Computed values

Crystal; Space group; Functional; Phonon entropy at 50 K [J/(mol K)]; Phonon entropy at 100 K [J/(mol K)]; Phonon entropy at 200 K [J/(mol K)]; Phonon entropy at 298 K [J/(mol K)]; Phonon entropy at 600 K [J/(mol K)]; Phonon entropy at 1000 K [J/(mol K)]; experiment
AsS₂; P1̄, no. 2; r2SCAN+rVV10; 13.2; 34.5; 70.2; 96.0; 145.2; 183.0; -
shandite-type Ni₃Sn₂S₂; R3̄m, no. 166; r²SCAN; 29.4; 87.5; 177.8; 240.1; 357.0; 444.5; -
La₃Y₁₃O₂₄; C2, no. 5; r²SCAN; 44; 188; 536; 836; 1460; 1952; -
SrMg(CO₃)₂; R3̄, no. 148; r²SCAN; 15; 51; 121; 177; 304; 416; -
Hg3AsSe4I; P63mc; r2SCAN+rVV10; 105.3; 207.9; 343.8; 428.4; 583.2; 696.6; -
HgZnTe₂; Cm, no. 8; r2SCAN+rVV10; 44.8; 91.2; 152.4; 190.4; 259.2; 310.0; -
ZnFeCrO₄; Imma, no. 74; r2SCAN+U; 4.2; 22.4; 71.4; 117.6; 221.9; 306.6; -
Mg4ZrN4; P-1; r²SCAN; 4.5; 26.1; 90.0; 149.4; 283.5; 392.4; -
Hf₅Si₄; P4₁2₁2, no. 92; r²SCAN; 23.4; 82.8; 188.1; 264.6; 412.2; 525.6; -
willemite-type zinc orthogermanate (Zn2GeO4); -; r²SCAN; 11.9; 42.0; 100.8; 147.7; 251.3; 335.3; standard entropy 145.1 J/(mol K) (298.15 K, third-law entropy from heat capacity measured from 0.5 to 400 K)
NaHgPO₄; Cmcm, no. 63; r²SCAN; 19.6; 53.2; 112.7; 158.9; 258.3; 341.6; -
NaTl2MoF6; Fm-3m; r2SCAN+U; 79; 165; 289; 375; 539; 664; -
K₂Sb(CO₃)(PO₄); P2₁/m, no. 11; r²SCAN; 32; 91; 192; 268; 433; 572; -
Ca₂MoO₅; C2, no. 5; r²SCAN; 10.4; 39.2; 103.2; 158.4; 278.4; 375.2; -
Cs₂SnGe₃O₉; P6₃/m, no. 176; r²SCAN; 44; 120; 255; 358; 582; 762; -
Cs₃LiF₄; C2/m, no. 12; r²SCAN; 57.6; 132.0; 237.6; 308.8; 442.4; 542.4; -
HoNi₄P₂; P4₂/mnm, no. 136; r²SCAN; 11.9; 52.5; 133.7; 193.9; 309.4; 397.6; -
Na₃VO₃S; R3c, no. 161; r²SCAN; 16.0; 59.2; 141.6; 203.2; 327.2; 424.8; -
strontium selenogallate (SrGa₂Se₄); Cccm, no. 66; r2SCAN+rVV10; 37.1; 101.5; 198.8; 263.2; 382.2; 470.4; -
TaO2; I41/a; r²SCAN; 4.2; 15.3; 39.6; 60.3; 105.3; 141.6; -
SrAl2Te4; I422; r2SCAN+rVV10; 52.5; 122.5; 219.1; 282.8; 401.1; 489.3; -
ScV₂O₆; Cm, no. 8; r2SCAN+U; 10.8; 37.8; 103.5; 162.0; 292.5; 400.5; -
LiMg(NH₃)₂(BH₄)₃; P6₃/m, no. 176; r²SCAN; 18; 72; 185; 280; 503; 722; -
ZnCo(PO₄)(OH); P1̄, no. 2; r2SCAN+U; 10.8; 39.6; 99.0; 151.2; 269.1; 370.8; -
cotunnite (lead dichloride) (PbCl2); Pnma, no. 62; r2SCAN+rVV10; 25.5; 58.2; 102.9; 131.4; 182.7; 220.8; standard entropy 136 J/(mol K) (298.15 K)
CaO2; C2/c; r²SCAN; 1.8; 11.1; 36.9; 58.8; 104.7; 141.3; -
ZrTeO₅; C2/c, no. 15; r²SCAN; 4.9; 25.2; 76.3; 122.5; 224.0; 308.0; -
cadmium(II) oxide (CdO); R3m, no. 160; r²SCAN; 9.8; 22.6; 43.0; 59.0; 90.8; 115.6; CdO (Fm-3m): standard entropy 54.8 J/(mol K) (298.15 K, evaluated compilation)
LiNb₂O₅; Cmcm, no. 63; r²SCAN; 7.2; 31.2; 92.8; 147.2; 266.4; 364.0; -
trimanganese carbide (Mn₃C); Pnma, no. 62; r²SCAN; 4.0; 21.2; 61.2; 92.8; 156.8; 206.4; standard entropy 98.9 J/(mol K) (298 K)
Ca(HSeO₃)₂·H₂O; P1̄, no. 2; r²SCAN; 22; 73; 167; 244; 414; 563; -
K₄P₂S₆·4H₂O; P2₁/c, no. 14; r²SCAN; 67; 192; 398; 552; 866; 1123; -